Computed values

orthorhombic Fe1 Ge2 Sc2 in Pbam
functional: r2SCAN
calculated band gap: 0.00 eV

BeAs2O6 in C2
functional: HSE06
calculated band gap: 5.26 eV

rhombohedral Cd2 O6 Sb1 Tl1 in R3
functional: HSE06
calculated band gap: 1.48 eV

cubic Al3 La3 O12 Y2 in Ia-3d
functional: HSE06
calculated band gap: 4.99 eV

tetragonal ordered Mg0.5Hg0.5Se in I-42d, uniaxially strained by -2% along [001]
functional: DD-r2SCANH
calculated band gap: 1.97 eV

tetragonal Fe1 Ir2 Rh1 in I-4m2
functional: mBEEF
calculated band gap: 0.00 eV

orthorhombic In3 Sb1 Te2 in Immm, 0.5 GPa
functional: HSE06
calculated band gap: 0.00 eV

montroydite (HgO) in Pnma, uniaxially strained by +1.5% along [100], zero transverse strain
functional: LDA
calculated band gap: 1.01 eV
observed: unstrained HgO (Pnma): band gap 2.2 eV (at an unstated temperature)

TiTa2Cr in P4/mmm
functional: r2SCAN
calculated band gap: 0.00 eV

orthorhombic Hf1 Sb1 Ti1 in Pnma
functional: r2SCAN
calculated band gap: 0.00 eV

orthorhombic Ag1 N1 O3 in P21212
functional: HSEsol
calculated band gap: 3.90 eV

monoclinic C5H4Br2OS2 in C2/c, 4 GPa
functional: rVV10
calculated band gap: 1.86 eV

tetragonal Mg2 P1 Rh2 in P4/mbm
functional: r2SCAN
calculated band gap: 0.00 eV

triclinic Hg2 I2 P1 in P-1
functional: HSE06+D3(BJ)
calculated band gap: 2.07 eV

VTa4HfC6 in P-3m1
functional: WC
calculated band gap: 0.00 eV

CdInGaSnP4 in I-4
functional: HSE06
calculated band gap: 1.52 eV

monoclinic Mo1 Na2 O6 Re1 in P21/c
functional: HSE06
calculated band gap: 0.49 eV

orthorhombic ordered In0.5Ga0.5P0.5Sb0.5 in Pmm2
functional: HSE12s
calculated band gap: 0.60 eV

monoclinic O3 Rb2 Zn2 in C2/m
functional: HSE06
calculated band gap: 3.07 eV

A-type Y2O3
functional: HSE06
calculated band gap: 5.75 eV
observed: Y2O3 (Ia-3): band gap 5.6 eV (approximate)

monoclinic CuC4N2H4Cl2 in C2/m, 3 GPa
functional: HSE06+D3(BJ)
calculated band gap: 2.73 eV

triclinic ordered ZrTa2.5Nb0.5O6 in P1
functional: HSE06
calculated band gap: 1.91 eV

trigonal As1 H1 Hg1 Si1 in P3m1, in the unit cell of HgSiPH
functional: HSE06
calculated band gap: 1.33 eV

SrLa4Al6O16 in Pm
functional: HSE06
calculated band gap: 5.28 eV